- PWO5 (Pnma, 56 atoms per cell, diffraction): unit cell volume (measured) 850.4 Å³
- K2C2O5NH5S2 (P21/c, Z = 4, 293 K, diffraction): unit cell volume (measured) 882.1 Å³
- MgZn2 (C14, P63/mmc, 12 atoms per cell, Kossel technique): unit cell volume (measured) 201.7 Å³
- Sn(SeO3)2 (Pa-3, Z = 4, single crystal, single-crystal X-ray diffraction): unit cell volume (measured) 545.8 Å³
- K2PdCl4 (P4/mmm, Z = 1, diffraction): unit cell volume (measured) 203.2 Å³
- Mo (bcc, Im-3m, 2 atoms per cell, 298 K): unit cell volume (measured) 30.96 Å³
- KYbS2 (α-NaFeO2 type, R-3m, hexagonal axes, Z = 3, X-ray diffraction): unit cell volume (measured) 296.9 Å³
- Ti4Cu2O (Fe3W3C type, Fd-3m, 112 atoms per cell, X-ray diffraction): unit cell volume (measured) 1517 Å³
- Pt (fcc, Fm-3m, 4 atoms per cell, foil, EXAFS): unit cell volume (measured) 59.32 Å³
- CO2 (pyrite type, Pa-3, Z = 4, solid): unit cell volume (measured) 178.5 Å³
- Si4MoPt3 (Pnma, Z = 4, 297 K, diffraction): unit cell volume (measured) 468.3 Å³
- CrSi (P213, Z = 4, diffraction): unit cell volume (measured) 98.61 Å³
- YBi (NaCl type, Fm-3m, Z = 4): unit cell volume (measured) 244.8 Å³
- GaPO4 (α-quartz structure, P3121, Z = 3, 173 K, diffraction): unit cell volume (measured) 227 Å³
- InTeBr (P21/c, 12 atoms per cell, diffraction): unit cell volume (measured) 411.7 Å³
- FePSe3 (R-3, hexagonal axes, Z = 6, single crystal): unit cell volume (measured) 672 Å³
- Zr3P (Ti3P type, P42/n, 32 atoms per cell, neutron powder diffraction): unit cell volume (measured) 624.6 Å³
- InP (zincblende, F-43m, 8 atoms per cell): unit cell volume (measured) 201.8 Å³
- Lu2O2Bi (ThCr2Si2 type, I4/mmm, 10 atoms per cell, polycrystal, oxygen-deficient, nominal Lu2O1.0Bi2.0, powder XRD Rietveld): unit cell volume (measured) 188.7 Å³
- Ba3SmInS6 (R-3c, hexagonal axes, 66 atoms per cell, 153 K, diffraction): unit cell volume (measured) 1746 Å³
- TaB2 (AlB2 type, P6/mmm, 3 atoms per cell): unit cell volume (measured) 26.92 Å³
- Zn(BiO3)2 (P42/mnm, 18 atoms per cell, powder): unit cell volume (measured) 228.1 Å³
- Rb (Im-3m, 2 atoms per cell, 12 K): unit cell volume (measured) 174.7 Å³
- IrAl (B2, Pm-3m, Z = 1): unit cell volume (measured) 26.38 Å³